Computed values

rhombohedral Ni3InSnSe2 in R-3m, rhombohedral / PBEsol+DMFT / electronic heat capacity coefficient γ 8.386 mJ/(mol K²)
tetragonal MnPd2Zn in I4/mmm, tetragonal / DFT-r2SCAN / energy above hull 4 meV/atom / cohesive energy 3.79 eV/atom / states at Fermi level 0.15 per eV per atom / unenhanced Sommerfeld coefficient 1.44 mJ/(mol K²) / density 9.64 g/cm³
hexagonal GdV6Sn6 in P6/mmm, hexagonal / DFT-r2SCAN / isochoric heat capacity (50 K) 91 J/(mol K) / isochoric heat capacity (100 K) 208 J/(mol K) / isochoric heat capacity (200 K) 286 J/(mol K) / isochoric heat capacity (298 K) 306 J/(mol K) / isochoric heat capacity (600 K) 320 J/(mol K) / isochoric heat capacity (1000 K) 322 J/(mol K)
CaLa2Mg3 in P4/mmm / DFT-r2SCAN / energy above hull 14 meV/atom / cohesive energy 2.62 eV/atom / states at Fermi level 0.76 per eV per atom / unenhanced Sommerfeld coefficient 10.80 mJ/(mol K²) / density 3.42 g/cm³
monoclinic Fe3PdTe8 in C2/m, monoclinic / PBEsol+DMFT / electronic heat capacity coefficient γ 50.96 mJ/(mol K²)
IrRu3 in Cmmm / PBEsol+DMFT / electronic heat capacity coefficient γ 10.280 mJ/(mol K²)
cubic Y3ScO in Pm-3m, cubic / PET-OMAD-S (machine-learned potential) / lowest optical phonon at the zone centre (negative if imaginary) 141.8 cm⁻¹ / mean linear thermal expansion coefficient at 300 K 12.97 10⁻⁶/K / mean Grüneisen parameter at 300 K 1.525 / heat capacity at constant pressure at 300 K 118.30 J/(mol K) / entropy at 298.15 K 163.80 J/(mol K)
double perovskite strontium nickel molybdate (Sr2NiMoO6) in I4/m, tetragonal / harmonic phonons (r2SCAN+U, with PBEsol+U's Born charges) / ratio of the lowest phonon gap's upper edge to its lower (1 if there is no gap) by r2SCAN+U 1.07 / zero-point energy by r2SCAN+U 59.9 meV per atom / vibrational entropy at 298 K by r2SCAN+U 224 J/(mol K) / harmonic heat capacity at 298 K by r2SCAN+U 199 J/(mol K) [measured: standard entropy = 231.3 J/(mol K) (298.15 K, relaxation and adiabatic calorimetry), heat capacity = 202.3 J/(mol K) (298.15 K, adiabatic calorimetry)]
orthorhombic Cd2ZnSe2S in Cmc21, orthorhombic / r2SCAN+rVV10 / isochoric heat capacity (50 K) 56.4 J/(mol K) / isochoric heat capacity (100 K) 100.2 J/(mol K) / isochoric heat capacity (200 K) 132.6 J/(mol K) / isochoric heat capacity (298 K) 141.6 J/(mol K) / isochoric heat capacity (600 K) 147.6 J/(mol K) / isochoric heat capacity (1000 K) 148.8 J/(mol K)
CaPtNiGa2 in I-4m2 / PBEsol+DMFT / electronic heat capacity coefficient γ 7.495 mJ/(mol K²)
tetragonal Nb3InBi in P4/nmm, tetragonal / PET-MAD, harmonic, at constant volume, on a structure that the potential relaxed and DFT didn't / harmonic heat capacity at 298 K by a learned potential 120.0 J/(mol K)
HfTi3 in P63/mmc / PBEsol+DMFT at 600 K with a fixed double counting / magnetic ions' share of the states at the poorer edge of the gap by DMFT, taken as 0 if there is no gap or a wide band sets it 0.00 % / electronic heat capacity coefficient by DMFT 11.636 mJ/(mol K²)
Zr6Pd5Cu in P-1 / DFT-r2SCAN / energy above hull 67 meV/atom / cohesive energy 5.41 eV/atom / states at Fermi level 0.79 per eV per atom / unenhanced Sommerfeld coefficient 22.3 mJ/(mol K²) / density 8.56 g/cm³
monoclinic CoV3P4 in Pm, monoclinic / PBEsol+DMFT / electronic heat capacity coefficient γ 21.368 mJ/(mol K²)
amorphous SiC1.041 (density 2.469 g/cm³) / r2SCAN+rVV10 (remark: a learned potential made the glass; the glass is under strong stress) / vibrational entropy at 300 K 1.37 k_B per atom / zero-point energy 95.8 meV/atom
hexagonal IrSF in P61, hexagonal / PET-MAD, harmonic, on a structure that the potential relaxed and DFT didn't / ratio of the lowest phonon gap's upper edge to its lower (1 if there is no gap) by a learned potential 1.36 / zero-point energy by a learned potential 53.0 meV per atom / vibrational entropy at 298 K by a learned potential 68.1 J/(mol K)
cubic Ni2ZnSb in Fm-3m, cubic / PBEsol+DMFT / electronic heat capacity coefficient γ 3.528 mJ/(mol K²)
AlSnP14 in Pnma / DFT-r2SCAN / cohesive energy 3.44 eV/atom / states at Fermi level 0.26 per eV per atom / unenhanced Sommerfeld coefficient 9.8 mJ/(mol K²) / density 2.88 g/cm³ / formation energy with spin-orbit coupling -0.045 eV/atom
LaPd2Si2 in I4/mmm / DFT-r2SCAN / vibrational entropy (50 K) 19.0 J/(mol K) / vibrational entropy (100 K) 59.5 J/(mol K) / vibrational entropy (200 K) 124.5 J/(mol K) / vibrational entropy (298 K) 169.0 J/(mol K) / vibrational entropy (600 K) 253.0 J/(mol K) / vibrational entropy (1000 K) 316.0 J/(mol K)
hexagonal Co2Sn3 in P63/mmc, hexagonal, (0001)-oriented surface, film 6.3 angstroms in thickness / PBEsol+DMFT / electronic heat capacity coefficient γ 9.150 mJ/(mol K²)
hexagonal Ta5NbN6 in P-62m, hexagonal / PBEsol+DMFT / electronic heat capacity coefficient γ 5.59 mJ/(mol K²)
tetragonal Ti3Co2Cu in P4/mmm, tetragonal / PBEsol+DMFT / electronic heat capacity coefficient γ 22.656 mJ/(mol K²)
orthorhombic La3Ag3Zn8 in Immm, orthorhombic / DFT-r2SCAN / energy above hull 10 meV/atom / cohesive energy 2.63 eV/atom / states at Fermi level 0.53 per eV per atom / unenhanced Sommerfeld coefficient 17.6 mJ/(mol K²) / density 7.53 g/cm³
Ba4Bi3 in I-43d / r2SCAN+rVV10 / energy above hull 22 meV/atom / cohesive energy 3.53 eV/atom / states at Fermi level 1.05 per eV per atom / unenhanced Sommerfeld coefficient 17.36 mJ/(mol K²) / density 6.57 g/cm³ / formation energy with spin-orbit coupling -1.193 eV/atom
ZnSn(BO3)2 in R-3 / DFT-r2SCAN / vibrational entropy (50 K) 6 J/(mol K) / vibrational entropy (100 K) 30 J/(mol K) / vibrational entropy (200 K) 89 J/(mol K) / vibrational entropy (298 K) 144 J/(mol K) / vibrational entropy (600 K) 273 J/(mol K) / vibrational entropy (1000 K) 387 J/(mol K)
La3Al5O12 garnet / DFT-r2SCAN / isochoric heat capacity (50 K) 36 J/(mol K) / isochoric heat capacity (100 K) 116 J/(mol K) / isochoric heat capacity (200 K) 270 J/(mol K) / isochoric heat capacity (298 K) 360 J/(mol K) / isochoric heat capacity (600 K) 456 J/(mol K) / isochoric heat capacity (1000 K) 482 J/(mol K)
Ba2Ag4Sn5 in Immm / DFT-r2SCAN / energy above hull 117 meV/atom / cohesive energy 3.18 eV/atom / states at Fermi level 0.42 per eV per atom / unenhanced Sommerfeld coefficient 10.8 mJ/(mol K²) / density 7.25 g/cm³ / formation energy with spin-orbit coupling -0.280 eV/atom
tetragonal Nb6MnCu in I4/mmm, tetragonal / DFT-r2SCAN / energy above hull 110 meV/atom / cohesive energy 5.63 eV/atom / states at Fermi level 1.08 per eV per atom / unenhanced Sommerfeld coefficient 20.32 mJ/(mol K²) / density 8.34 g/cm³
Sr5Ga2F16 in Ccce / DFT-r2SCAN / vibrational entropy (50 K) 60 J/(mol K) / vibrational entropy (100 K) 186 J/(mol K) / vibrational entropy (200 K) 432 J/(mol K) / vibrational entropy (298 K) 621 J/(mol K) / vibrational entropy (600 K) 991 J/(mol K) / vibrational entropy (1000 K) 1276 J/(mol K)
tetragonal TiZnSb in P4/nmm, tetragonal / DFT-r2SCAN / energy above hull 0.0 meV/atom / cohesive energy 3.31 eV/atom / states at Fermi level 0.40 per eV per atom / unenhanced Sommerfeld coefficient 2.82 mJ/(mol K²) / density 6.82 g/cm³ / formation energy with spin-orbit coupling -0.407 eV/atom
tetragonal FeRhIrPd in P4mm, tetragonal / DFT-r2SCAN / energy above hull 90 meV/atom / cohesive energy 5.38 eV/atom / states at Fermi level 1.03 per eV per atom / unenhanced Sommerfeld coefficient 9.68 mJ/(mol K²) / density 13.71 g/cm³ / formation energy with spin-orbit coupling -0.054 eV/atom
monoclinic Mg8PtGa2 in C2/m, monoclinic / DFT-r2SCAN / energy above hull 23 meV/atom / cohesive energy 2.57 eV/atom / states at Fermi level 0.27 per eV per atom / unenhanced Sommerfeld coefficient 7.0 mJ/(mol K²) / density 4.08 g/cm³ / formation energy with spin-orbit coupling -0.287 eV/atom